{"formula": "KNH2", "sg": "P21/m", "xc": "optB86b-vdW", "density [g/cm³]": 1.77, "energy above competing phases [meV/atom]": -79, "experimental value": "density = 1.65 g/cm³"}
{"formula": "AuGa8", "sg": "R-3m, no. 166", "xc": "r2SCAN", "mean absorption of a small sphere in water from 700 to 1350 nm [μm² per μm³]": 0.8, "mean absorption of a small sphere in water from 400 to 700 nm [μm² per μm³]": 3.3}
{"formula": "SnPSeS2", "sg": "Pc, no. 7", "xc": "HSE06", "computed band gap [eV]": 2.3}
{"formula": "K2NiF4-type Sr2CrO4", "case": "start: r²SCAN", "xc": "G₀W₀@r2SCAN", "splitting of the conduction edge between the spins by G0W0 from r2SCAN [eV]": 0.00, "splitting of the valence edge between the spins by G0W0 from r2SCAN [eV]": 0.00}
{"formula": "NaPbP", "sg": "P63mc, no. 186", "xc": "r2SCAN+rVV10", "static permittivity": 15}
{"formula": "CaSnN2", "sg": "R-3m, no. 166", "xc": "PET-OMat-S (machine-learned potential)", "remark": "doubtful: the cell is unstable against strain in DFT", "elastic constant C11 [GPa]": 74.58, "elastic constant C12 [GPa]": 40.66, "elastic constant C13 [GPa]": 39.90, "elastic constant C33 [GPa]": 195.8, "elastic constant C44 [GPa]": -26.03}
{"formula": "LaNi2Rh2Sn", "sg": "Cmmm, no. 65", "xc": "r2SCAN", "volume [Å³/atom]": 17}
{"formula": "YbAuAl", "sg": "Pnma", "xc": "r2SCAN", "energy of formation [eV/atom]": -0.8}
{"formula": "BaCrSe2", "sg": "Pmmn, no. 59", "xc": "r2SCAN", "density [g/cm³]": 5.21, "energy above competing phases [meV/atom]": 37, "cohesive energy [eV/atom]": 4.16, "states at Fermi level [per eV per atom]": 0.26}
{"formula": "LiScPt2", "sg": "Fm-3m, no. 225", "case": "wavelength: 633, thickness: 10", "xc": "PBEsol, from the optical spectrum", "plasma energy of the free electrons [eV]": 5.86}
{"formula": "Ni3CoO4", "sg": "I4/mmm, no. 139", "xc": "r2SCAN+U", "computed least direct gap [eV]": 3.02}
{"formula": "RbPb2Br5", "sg": "I4/mcm", "xc": "r2SCAN+rVV10", "density [g/cm³]": 5.88, "energy above competing phases [meV/atom]": -22, "cohesive energy [eV/atom]": 3.13}
{"formula": "Nb5B6", "sg": "Cmmm, no. 65", "xc": "r2SCAN", "density [g/cm³]": 7.40, "energy above competing phases [meV/atom]": 0, "cohesive energy [eV/atom]": 7.14, "states at Fermi level [per eV per atom]": 0.27}
{"formula": "HfZr2C3", "sg": "P-3m1, no. 164", "xc": "PBEsol", "phonon-limited resistivity at 300 K [μΩ cm]": 16}
{"formula": "2H beta-GaSe", "case": "ultrathin sheet, layer count 1", "xc": "LDA", "cleavage energy [J/m2]": 0.1}
{"formula": "NaCoAs", "sg": "P4/nmm", "xc": "PBE", "net moment [μB/atom]": 0.2}
{"formula": "Heusler TiCo2Sn", "sg": "Fm-3m", "case": "(110) surface, 6.4 Å film", "xc": "PBEsol", "mean distance to the nearest neighbour [Å]": 2.485, "distance between the film's outermost nuclei [Å]": 4.699, "shortest distance between two atoms [Å]": 2.411}
{"formula": "CsTi4Cu2Bi2", "sg": "P4/mmm, no. 123", "xc": "r2SCAN", "net moment [μB/atom]": 0.0}
{"formula": "LiBeSb", "sg": "P63mc, no. 186", "xc": "r2SCANh", "computed least direct gap [eV]": 1.86, "density [g/cm³]": 4.53, "energy above competing phases [meV/atom]": 15}
{"formula": "Si4As2S11", "sg": "Amm2, no. 38", "xc": "r2SCAN", "density [g/cm³]": 2.01, "energy above competing phases [meV/atom]": 34, "cohesive energy [eV/atom]": 3.90}
{"formula": "D022 TaAl3", "case": "-3.6% biaxial strain in (110), no Poisson relaxation", "xc": "PBEsol", "remark": "doubtful", "phonon-limited resistivity at 300 K [μΩ cm]": 19, "experimental value": "unstrained TaAl3 (I4/mmm): resistivity = 141.9 μΩ cm"}
{"formula": "LaPd2Pb", "sg": "P4/mmm, no. 123", "xc": "PBEsol", "volume [Å³/atom]": 21}
{"formula": "matlockite-type BaFCl", "sg": "P4/nmm, no. 129", "case": "at 3 gigapascals", "xc": "PBEsol", "lattice constant a [Å]": 4.277, "lattice constant c [Å]": 7.065, "density [g/cm³]": 4.927, "mean distance to the nearest neighbour [Å]": 2.765, "shortest distance from Cl to its first shell of neighbours [Å]": 3.096, "longest distance from Cl to its first shell of neighbours [Å]": 3.284, "experimental value": "BaFCl (P4/nmm) at ambient pressure: a = 4.394 Å; BaFCl (tetragonal, P4/nmm) at ambient pressure: density = 4.51 g/cm³ (291 K)"}
{"formula": "SrCd2P2", "sg": "P-3m1, no. 164", "xc": "r2SCAN+rVV10", "volume [Å³/atom]": 24}